Simulation summary

Within HSE06, Rb₃VO₃S (P2₁/m, monoclinic) is found to have a calculated band gap of 4.4 eV.
B₂PN (Pm, monoclinic) was studied in HSE06, where its calculated band gap equals 2.3 eV.
Within HSE06, CsAuC2 (P4/mmm) is found to have a calculated lowest direct bandgap of 2.78 eV, a calculated electronic band gap Eg with SOC included of 2.44 eV and a calculated Eg^dir (with SOC) of 2.48 eV.
BaNi₂Ir (R-3m, rhombohedral) was studied in r2SCAN, where its Bader volume averaged over Ba sites equals 27.5 Å^3, its Bader volume averaged over Ni sites equals 14.9 Å^3 and its Bader volume averaged over Ir sites equals 25.6 Å^3.
CeAsO4 (P21/c) was studied in r2SCAN+U, where its As 4p orbital occupancy per atom equals 1.2, its occupied As 4p band centre relative to the VBM equals -6.86 eV, its O 2p orbital occupancy per atom equals 4.9 and its occupied O 2p band centre relative to the VBM equals -4.54 eV.
Within r2SCAN+SOC, YRh3Si2 (Imma) (remark: The undoped crystal's own electrons and holes change the coefficient by 10 μV/K or more up to 10²¹ per cm³ at 300 K, up to 10²¹ at 600 K and up to 10²¹ at 900 K, and the second set's often at heavier doping and lower temperature too. Those values hang on the overlap, and on giving electrons and holes the same relaxation time) is found to have a σc/τ (undoped, 300 K) of 71 ×10¹⁸ per Ω m s, a σc/τ (undoped, 600 K) of 75 ×10¹⁸ per Ω m s and a σc/τ (undoped, 900 K) of 80 ×10¹⁸ per Ω m s.
Within r2SCAN, CsGd₂F₇ (Cmmm, orthorhombic) is found to have a magnetization M of 0.0 μ_B/atom.
The (010) surface of MgSc5N6 (C2/m) (4.7 Å film) was studied in PBEsol, where its work function Φ equals 3.8 eV.
Within r2SCAN, KLaCr₂O₈ (P2₁/c, monoclinic) is found to have an electron effective mass m* of 11.00 m₀.
Within r2SCAN+rVV10, C₂₀H₂₂Cl₂CuN₂O₂ (P-1, triclinic) is found to have a formation energy per atom of -0.1 eV per atom.
Within r2SCAN, K₂Ac₂RhO₇ (R-3c, rhombohedral) is found to have an electric field gradient Vzz at K of -3.96 ×10²¹ V/m², a quadrupole asymmetry parameter for potassium of 0.01, a K quadrupolar coupling constant CQ (absolute value) of 5.77 MHz, a highest K NQR frequency of 2.89 MHz, an electric field gradient Vzz at Rh of -1.10 ×10²¹ V/m² and a quadrupole asymmetry parameter for rhodium of 0.16.
Immm K₂PtS₂(011) on top of P-3m1 La₂O₃(01-11) was studied in r2SCAN+rVV10 with HSE06 band edges, where its VBO (K₂PtS₂ − La₂O₃) equals 1.76 eV and its CBO (K₂PtS₂ − La₂O₃) equals -1.11 eV.
Within r2SCAN, LaIrGa₂ (P2₁/m, monoclinic) is found to have an elastic constant C46 of -3.8 GPa.
KEuPSe₄ (P2₁/m, monoclinic) was studied in rev-vdW-DF2, where its formation energy per atom equals -1.0 eV per atom.
Ba6Mg5Zn (Cmmm) was studied in r2SCAN, where its modulus of rigidity (G) equals 10.2 GPa, its Young modulus equals 25.5 GPa, its Poisson's ratio (μ) equals 0.25, its D_calc equals 3.45 g/cm3, its modulus of hydrostatic compression equals 17.2 GPa and its universal anisotropy index (5G_V/GR + KV/KR − 6) equals 2.4.
Within r2SCAN, BaLaAuSi₃ (Fmmm, orthorhombic) is found to have a reflection dip wavelength λ_dip of 660 nm and a reflectance R(λ_dip) of 42 %.
Within r2SCAN+rVV10, Bi2OSe2 (P4/nmm) is found to have a Bader volume averaged over Bi sites of 21.9 Å^3, a Bader volume averaged over O sites of 12.5 Å^3 and a Bader volume averaged over Se sites of 31.5 Å^3.
Within r2SCAN with HSE06 band edges, Si vacancy in Na2CaZrSi2O7F2 (P21/c) (site 4e at 0.35 0.62 0.83) (remark: further charges may be stable) is found to have a (-2/0) defect level above the top of the valence band of 2.77 eV, a (-2/0) defect level below the bottom of the conduction band of 3.96 eV, a (-4/-2) defect level above the top of the valence band of 3.50 eV and a (-4/-2) defect level below the bottom of the conduction band of 3.23 eV.
Ni₂RhAl₅ (P2, monoclinic) was studied in SevenNet-l3i5 (machine-learned potential), where its isotropic shear modulus μ (Hill approximation) equals 44.26 GPa, its VRH-averaged elastic modulus E equals 120.7 GPa, its ν_VRH equals 0.363, its longitudinal wave velocity of the polycrystalline aggregate equals 6.159 km s⁻¹, its transverse elastic wave velocity in the polycrystal equals 2.857 km s⁻¹ and its Debye temperature derived from elastic moduli equals 401.4 K.
Cl migration by the interstitial mechanism in SiC (4H, charge -1) was studied in r2SCAN (remark: this method missed its lab check), where its (0 0 1) in-plane migration barrier equals 1.24 eV.
A neutral oxygen monovacancy in Ba₄Nb₁₄O₂₃ (Cmmm, orthorhombic) was studied in r2SCAN, where its vacancy formation energy of the most electronegative element equals 6.07 eV and its ΔM_tot per vacancy equals 0.95 μ_B.
Within r2SCAN, Zr₂ZnAl (P4/mmm, tetragonal) is found to have a hyperbolic window width of 0.00 eV and a mean ε2 over 800–2500 nm (interband only, no Drude term) of 37.
Within PBEsol, AgCu2PS4 (Pmn21) (+0.8% uniaxial strain along [010]) (remark: doubtful) is found to have a static εr of 11.
Within r2SCAN+rVV10, Hg2SnBr8 (C2/m) is found to have an occupied Br 4p band centre relative to the VBM of -1.83 eV.
AgFeO₂ (silver ferrite) (C2/c, monoclinic) was studied in r2SCAN+U, where its NN Fe–O separation equals 2.02 Å and its NN Ag–O separation equals 2.13 Å.
TiIr (P4/mmm) was studied in r2SCAN+rVV10, where its mean atomic volume equals 15 Å3/atom. Experimentally, it has a volume of 15.21 Å³/atom (diffraction).
Within r2SCAN, YCu₆O₈Br (Fm-3m, cubic) is found to have an electric field gradient Vzz at Br of 1.13 ×10²¹ V/m², a quadrupole asymmetry parameter for bromine of 0.86, a Br quadrupolar coupling constant CQ (absolute value) of 8.44 MHz, a highest Br NQR frequency of 4.71 MHz, an electric field gradient Vzz at O of -12.3 ×10²¹ V/m² and a quadrupole asymmetry parameter for oxygen of 0.27.
Within rVV10, C15 LaRh₂ (Fd-3m, cubic) is found to have a magnetization M of 0.0 μ_B/atom.
Within r2SCAN with HSE06 band edges, a sulfur monovacancy in Mg₄HgS₅ (R3m, rhombohedral) (Wyckoff site 3a, x = 0, y = 0, z = 0.95) (remark: further charges may be stable) is found to have a 0–0 transition energy for hole capture starting from charge state -2 of 1.93 eV, a structural relaxation energy after a defect of charge -2 captures a hole of 0.53 eV, an average phonon energy for hole capture in charge state -2 of 26 meV, a classical nonradiative hole-trapping barrier (defect charge -2 before capture) of 0.92 eV, an emission peak energy for radiative hole capture in charge state -2 of 1.40 eV and a luminescence band width at 300 K for capture of a hole by the defect with charge -2 of 0.41 eV.
Within r2SCAN, AgAuCdSiS4 (I-4) (remark: doubtful) is found to have an average high-frequency dielectric constant of 6.810 and a static refractive index n(0) averaged over directions of 2.610.
Within mBJ, CSe (Pnma, orthorhombic) (under 0.5 GPa pressure) is found to have a calculated band gap of 3.5 eV.
Ti substituting for Sc (12-fold site) in Sc6RhAs2 (P31m) (1 in 18) was studied in r2SCAN, where its energy of substitution equals 0.2 eV.